| crystal | symmetry | theory | remark | result | experiment |
|---|---|---|---|---|---|
| cesium silver molybdenum oxide (CsAgMoO4) | I-4 | HSE06 | - | computed band gap 4.03 eV | - |
| lithium silicide (Li4Si) | P-3m1 | r2SCAN | - | formation enthalpy -0.02 eV atom⁻¹ | - |
| Ag2CdSiPo4 | I-4 | HSE06 | - | computed band gap 0.11 eV | - |
| WO2Cl2 | Pnma | PBE | - | theoretical density 3.98 g/cm³; ΔE vs. competing phases -30 meV atom⁻¹; energy of cohesion 5.15 eV atom⁻¹ | WO2Cl2 (orthorhombic): density = 4.67 g/cm³ (298 K) |
| Be2BrF3 | P21 | HSE06 | - | computed band gap 7.05 eV | - |
| silver indium tin sulfide (AgInSn2S4) | C2/m | HSE06 | - | computed minimum direct energy gap 1.49 eV | - |
| HfSiC2 | P-4m2 | r2SCAN | without LO-TO splitting | highest-frequency Γ mode without LO–TO splitting 772 cm⁻¹ | - |
| ordered Ta0.25Nb0.75P | C2 | PBE | - | atomic volume 16.0 A^3/atom | - |
| CsSrBi | P4/nmm | PBE | - | theoretical density 4.63 g/cm³; ΔE vs. competing phases -71 meV atom⁻¹; energy of cohesion 2.35 eV atom⁻¹ | - |
| RbTaMoO6 | P41 | r²SCAN, quasi-harmonic to first order | - | thermal expansion coefficient along the c axis at 300 K calculated with r2SCAN -10.7 ppm/K | - |
| lanthanum copper iodide (La2Cu2I) | P-6m2 | PBEsol | - | room-temperature resistivity 81.0 μΩ-cm | - |
| Sb2SeTe2 | P21/m | PBE+SOC | doubtful: the gap is so narrow that the bands may be crossed or inverted | computed band gap 0.10 eV | Sb2SeTe2 (alloy, R-3m): band gap = 0.24 eV (300 K, infrared transmission) |